Simulation summary

HSE06 gives orthorhombic HfGeS4 in Cmc21 a theoretical least direct gap of 1.62 eV, a theoretical band gap with spin-orbit coupling of 1.51 eV and a theoretical least direct gap with spin-orbit coupling of 1.62 eV.
r2SCAN gives a HfMo2 contact on AlSb(001) an interface energy of 0.83 J/m².
r2SCAN+U predicts that monoclinic PtMnNi2O8 in P2/m (absolute temperature 300 K) (remark: metallic, and in good metals electrons carry most of the heat; the lattice part leaves out scattering by electrons, so may be too high) has a lattice thermal conductivity of 17 W/(m K), an isotopically pure lattice thermal conductivity of 17 W/(m K), a lattice thermal conductivity in 100 nm grains of 11 W/(m K), a lattice thermal diffusivity of 5.4 mm²/s, an isochoric heat capacity of 3.19 MJ/(m³ K) and a heat capacity weighted anharmonic linewidth percent of frequency of 1.0.
r2SCAN shifted to the HSE06 gap gives Na3HoSc2Se6 in C2/m (remark: 4f levels left out) a theoretical onset above band gap of 0.75 eV, an onset of direct absorption at 10 per μm of 3.21 eV, a direct absorption at 589 nm of 0.00 per μm and an efficiency of an ideal solar cell 0.5 μm thick by direct absorption of 2.6 %.
HSE06 gives rhombohedral YLaPS in R3m a density of states within about 0.2 eV of the Fermi level of 0.299 states/eV per atom and a mean Fermi velocity of 7.623 10⁵ m/s.
PBEsol gives tetragonal CoRuSi in P4/nmm (biaxially strained by -3% in the (001) plane) a lattice constant a of 3.403 Å, a lattice constant c of 5.967 Å, a density of 9.039 g/cm³, a mean distance to the nearest neighbour of 2.319 Å, a shortest distance from Co to its first shell of neighbours of 2.291 Å and a longest distance from Co to its first shell of neighbours of 2.670 Å.
r2SCAN predicts that hexagonal AlNi4As3 in P-6m2 has a shear modulus of 51 GPa and a Young's modulus of 138 GPa.
r2SCAN predicts that a (110) slab of Heusler TiFe2Si (NM calculation) has a work function of 4.42 eV.
r2SCAN+rVV10 gives tetragonal Re2Cs3OCl10 in I4/mmm a mean Bader basin volume (Cs) of 35.8 Å³, a mean Bader basin volume (Re) of 12.5 Å³, a mean Bader basin volume (O) of 13.1 Å³ and a mean Bader basin volume (Cl) of 30.7 Å³.
r2SCAN predicts that CrB-type PtNd has a states at the Fermi level of 0.64 per eV per atom.
r2SCAN gives a Zn–F defect pair (Zn(In)–F(i)) in bixbyite In2O3 (remark: Zn_In–F_i can rearrange into a lower defect) a transition level above valence band (-1/-2) of 1.02 eV.
r2SCAN predicts that Ni9Si4B2 in I-42m has a permittivity at 633 nm (ε1) of 1.3 and a permittivity at 633 nm (ε2) of 20.
r2SCAN predicts that triclinic Ga2BaGeS6 in P1 has a strongest Raman line of 305 cm-1, a strongest Raman line percent of area of 31, a strongest Raman line efficiency of 1000 ×10⁻⁹ per cm per sr, a total Raman efficiency of 3400 ×10⁻⁹ per cm per sr and a mean electronic permittivity of 5.29.
r2SCAN predicts that monoclinic Sn4AuPd in P21/c has a mean Bader basin volume (Pd) of 21.8 Å³, a mean Bader basin volume (Au) of 25.4 Å³ and a mean Bader basin volume (Sn) of 23.7 Å³.
r2SCAN+rVV10 predicts that BaCdSbH in P4/nmm has an electrons per atom (filled shells, Sb 5p) of 4.6, a band centre from the valence band top (filled shells, Sb 5p) of -2.27 eV, an electrons per atom (filled shells, H 1s) of 1.6 and a band centre from the valence band top (filled shells, H 1s) of -2.67 eV.
r2SCAN+rVV10 gives triclinic P2Se7 in P-1 an elastic constant (C44) of 10.8 GPa, an elastic constant (C55) of 10.5 GPa, an elastic constant (C66) of 11.0 GPa, an elastic constant (C14) of -1.8 GPa, an elastic constant (C15) of 0.4 GPa and an elastic constant (C16) of 3.8 GPa.
r2SCAN+SOC gives Na3As in P63/mmc (remark: The undoped crystal's own electrons and holes change the coefficient by 10 μV/K or more up to 10¹⁸ per cm³ at 600 K and up to 10¹⁹ at 900 K, and the second set's often at heavier doping and lower temperature too. Those values, of which some even have their sign reversed, hang on the gap, and on giving electrons and holes the same relaxation time. r2SCAN usually makes a gap too narrow. HSE06 gives these bands a gap of 0.66 eV) a undoped conductivity over relaxation time (600 K) of 0.016 ×10¹⁸ per Ω m s and a undoped conductivity over relaxation time (900 K) of 0.21 ×10¹⁸ per Ω m s.
r2SCAN predicts that hexagonal Zn2Ca in P63/mmc has a reflectance (450 nm) of 71 %, a reflectance (550 nm) of 68 %, a reflectance (633 nm) of 71 % and a reflectance (650 nm) of 71 %.
r2SCAN shifted to the HSE06 gap gives monoclinic SrHfP2O8 in C2/m a refractive index at long wavelengths of 1.66, an electronic permittivity of 2.77, a refractive index at 589 nm of 1.68, a birefringence at long wavelengths of 0.039, a birefringence at 589 nm of 0.041 and a Abbe number of 64.
HSE06 predicts that Sr3IO7 in Cm has a theoretical least direct gap of 2.93 eV and a theoretical band gap with spin-orbit coupling of 2.90 eV.
r2SCAN predicts that tetragonal Ga4Au8La in I4/mmm has a theoretical band gap with spin-orbit coupling of 0.00 eV.
HSE06 predicts that CdHg4S4Se in R3m has a theoretical smallest direct gap of 0.542 eV.
PBEsol predicts that tetragonal LiNaSe in P4/nmm has a static dielectric constant of 10.1.
r2SCAN+rVV10 predicts that orthorhombic Ba4Te3Se in Pmmm has a rms displacement along one axis at 298 K (Ba) of 0.112 Å, a rms displacement along one axis at 298 K (Te) of 0.111 Å and a rms displacement along one axis at 298 K (Se) of 0.118 Å.
r2SCAN predicts that trigonal WInBiO6 in P-31c has a theoretical least direct gap of 1.93 eV and a theoretical band gap with spin-orbit coupling of 1.59 eV.
r2SCAN gives tetragonal Co2FeNb in P4/mmm (remark: metallic, and in good metals electrons carry most of the heat) a bulk over shear modulus of 1.98, a longitudinal sound speed of 6.10 km/s, a transverse sound speed of 3.35 km/s, a mean sound speed of 3.73 km/s, a Debye temperature of 471 K and a minimum lattice thermal conductivity of 1.3 W/(m K).
r2SCAN+rVV10 predicts that a film of tetragonal Mo2N(101) on cubic ScPtSb(110) (remark: this method failed a lab check: work of separation) has a work of separation of 3.15 J/m².
PET-OMAD-S+D3(BJ) (machine-learned potential) predicts that C38H22 in P21/c has a volume of 9.9 Å³ per atom. Measurements on C38H22 (P21/c) find a volume of 10.64 Å³/atom (173 K, diffraction).
r2SCAN predicts that Ba4ZnIn3 in P4/mmm has a resistivity times mean free path along worst axis of 28.7 ×10⁻¹⁶ Ω m².
r2SCAN gives LaAu3Ge in Cm (remark: doubtful: it includes the strain energy of another functional's geometry) a formation energy of -0.62 eV per atom.
LDA gives cubic MnSi4 in Im-3m a volume of 14.2 Å³ per atom.
r2SCAN+U gives monoclinic K3PuO4(OH)2·2H2O in P21/c an electrons per atom (filled shells, O 2p) of 4.8, a band centre from the valence band top (filled shells, O 2p) of -2.34 eV, an electrons per atom (filled shells, H 1s) of 0.3 and a band centre from the valence band top (filled shells, H 1s) of -6.35 eV.